- PtSiS [Pca21]: DFT-r2SCAN r2SCAN high-frequency relative permittivity 13.57
- CaPd6Sn [P63/mmc]: DFT-r2SCAN density ρ 10.08 g cm⁻³, energy relative to competing phases 20 meV per atom, cohesion energy 4.26 eV atom⁻¹, electronic DOS g(EF) 0.38 per eV per atom
- wurtzite CdTe [P63mc, No. 186]: HSE06@PBE theoretical band gap 1.4 eV [experiment: CdTe (wurtzite, P63mc): band gap = 1.53 eV (nanostructure, micro-photoluminescence)]
- AlBP2 [R3m, No. 160], -0.8% strain applied along the [0001] axis: PBEsol on HSE06 bands+SOC (remark: doubtful) mean mobility of electrons over crystal directions at 300 K 491.4 cm²/Vs, electron mobility along the stress direction at 300 K 603.9 cm²/Vs, 300 K hole mobility μp, avg. over crystal directions 274.2 cm²/Vs, μp (∥ stress, 300 K) 89.08 cm²/Vs, mean transverse hole mobility μh (⊥ loading axis, T = 300 K) 366.8 cm²/Vs
- MnS [Cmc21, No. 36], applied [100]–[010] shear of +1.5%: DFT-PBEsol net magnetic moment μ 0.0 μB/atom
- antifluorite Na2S [Fm-3m], at 4 GPa: PET-MAD-S 1.6 (machine-learned potential) mean atomic volume 21 Å³/atom [experiment: Na2S (Fm-3m) at ambient pressure: volume = 23.39 Å³/atom (diffraction)]
- Ti3Al [P63/mmc, No. 194]: DFT-PBEsol enthalpy of formation -0.3 eV atom⁻¹ [experiment: formation enthalpy = -100 kJ/mol, or -0.26 eV/atom]
- HgAl2Te2Cl4 [P21, No. 4]: DFT-HSE06 theoretical minimum direct band gap 3.46 eV